DFT results

[HSE06] c-boron nitride, pressure: 12 GPa: computed minimum direct band gap = 10.69 eV; vs measured: BN (hexagonal (layered), P63/mmc): smallest direct gap = 6.42 eV (film, 300 K, photocurrent excitation spectroscopy)
[r2SCAN] Y3FeC2 (space group Pmmm): maximum magnetic moment on an individual atom = 1.89 Bohr magnetons, saturation magnetic polarisation Js = 0.00 T, magnitude of the spin polarisation of the Fermi-level density of states = 0.0 %, energy change from FM to the most stable non-FM ordering = -89.8 meV per magnetic atom
[PBE] Ba3Re2O9 (space group R-3m): magnetization M = 0.00 μB per atom
[r2SCAN] RuNiGe2 (space group P4/mmm): density of states within about 0.2 eV of the Fermi energy = 0.464 states/eV per atom, average electron speed at the Fermi level = 4.513 10⁵ m/s
[r2SCAN] tetragonal SiS2 (space group I-42d): magnetization M = 0.00 μB per atom
[r2SCAN] LiInS2 (space group Cmmm): formation energy = -1.10 eV/atom
[PBE] KFeH3 (space group P63/mmc): mean atomic volume = 13.3 Å^3/atom
[r2SCAN] PtGeO4 (space group Fdd2): formation energy = -1.22 eV/atom
[MACE-MPA-0 (machine-learned potential)] Ru3Rh (space group P-6m2): softest optical mode frequency at q = 0 (negative if unstable) = 126.8 cm-1
[DFT (HSE06)] γ-MnO2 (space group C2/m), start: HSE06: energy gap Eg of the HSE06 starting point for one-shot GW = 2.34 eV
[r2SCAN] V2Ga5Al (space group P4/mmm): mean atomic volume = 14.3 Å^3/atom
[r2SCAN] Li5OBr3 (space group Immm): ρ_calc = 3.24 g/cm3, cohesive energy (E_coh) = 3.43 eV/atom
[LDA] Li4H3I (space group Pm-3m) (remark: doubtful): mh* (harmonic average over directions) = 4.103 m0
[r2SCAN] Rb7Ni2F11 (space group I4/mmm): ρ_calc = 4.23 g/cm3, formation energy ΔEcp relative to the most competing phases = 11 meV/atom, cohesive energy (E_coh) = 3.96 eV/atom
[r2SCAN] ScWB4 (space group Pmmm): ρ_calc = 8.27 g/cm3, cohesive energy (E_coh) = 6.78 eV/atom, DOS at the Fermi level = 0.29 per eV per atom
[r²SCAN+U+rVV10] ScVO3 (space group Cc): ρ_calc = 4.43 g/cm3, formation energy ΔEcp relative to the most competing phases = 28 meV/atom
[r²SCAN+U] NaLi3F4 (space group I4/mmm): magnetization M = 0.00 μB per atom
[r2SCAN] PbMnO3 (lead manganite) (space group Pm-3m): maximum magnetic moment on an individual atom = 2.38 Bohr magnetons, saturation magnetic polarisation Js = 0.00 T, energy change from FM to the most stable non-FM ordering = -47 meV per magnetic atom
[vdW-DF-cx] PtPdSi2 (space group P21/m) (remark: doubtful: it includes the strain energy of another functional's geometry): formation energy = -0.59 eV/atom
[r²SCAN+rVV10] KMo2N2F5 (space group I4/mmm): ρ_calc = 4.38 g/cm3, formation energy ΔEcp relative to the most competing phases = 202 meV/atom, cohesive energy (E_coh) = 4.67 eV/atom
[r2SCAN] PtCuAl (space group Imm2): density of states within about 0.2 eV of the Fermi energy = 0.272 states/eV per atom, average electron speed at the Fermi level = 9.798 10⁵ m/s
[r²SCAN+rVV10, harmonic] LiBaInSb2 (space group I-4m2), element: Ba: r2SCAN frequency of the lowest optical mode at Γ (negative values denote imaginary frequencies) = 59 cm-1, highest Γ-point phonon frequency without LO-TO splitting (r2SCAN) = 295 cm-1, softest cell-doubling zone-boundary phonon in r2SCAN (imaginary frequencies given as negative) = 29 cm-1, largest-magnitude imaginary frequency in the r2SCAN phonon spectrum (shown as negative, 0 if none) = 0 cm-1, ω_max (r2SCAN) = 310 cm-1, first moment of the normalized r2SCAN phonon density of states = 129 cm-1
[PET-OMat-S (machine-learned potential)] Co2AgCu4(100) surface (space group C2/m), thickness t = 10.5 Å: surface energy per unit area = 1.81 J m⁻²
[r²SCAN+rVV10] 1T-Sc2CCl2 (space group P-3m1): ρ_calc = 3.18 g/cm3, cohesive energy (E_coh) = 5.63 eV/atom
[PBEsol] NbW2Al (space group P42/mmc), wavelength: 633, thickness: 10: CIE 1976 a,b chroma = 2, α_sol (flat surface) = 39 %, luminous transmittance in daylight (10 nm film) = 17 %, width of the spectral range with hyperbolic behavior = 0.00 eV, reflectance difference between polarizations at 633 nm = 0 points, volume-normalized absorption cross-section of a small spherical particle in water, averaged over λ = 400–700 nm = 9.7 μm² per μm³
[LDA] alpha-lead(IV) oxide (space group Pbcn) (remark: doubtful: it relaxed to a cell whose proportions differ from the given one's by over 8%): softest optical mode frequency at q = 0 (negative if unstable) = 54.43 cm-1
[vdW-DF3-opt2] ScTeCl (space group Cmcm): magnetization M = 0.00 μB per atom
[PBE+D3(BJ)] GaBNAs (space group P-6m2), +1% equibiaxial strain in (0001), other strain components zero: strain energy = 4.594 meV/atom
[LDA] Ge3Si7 (space group P1), neutral silicon interstitial, Ge-rich limit, 30-atom supercell (remark: doubtful: it includes the strain energy of another functional's geometry): defect formation enthalpy ΔHf = 3.31 eV
[r²SCAN+U] Mn2MoF7 (space group C2): formation energy = -2.81 eV/atom
[PBE] MgCo3B2 (space group P6/mmm): magnetization M = 0.00 μB per atom
[G0W0 with the Bethe-Salpeter equation (from r²SCAN)] Ba(N3)Cl (space group P21/m): lowest direct exciton energy (G0W0+BSE) = 4.72 eV, computed exciton binding energy Eb accounted for in the optical band gap = 2.46 eV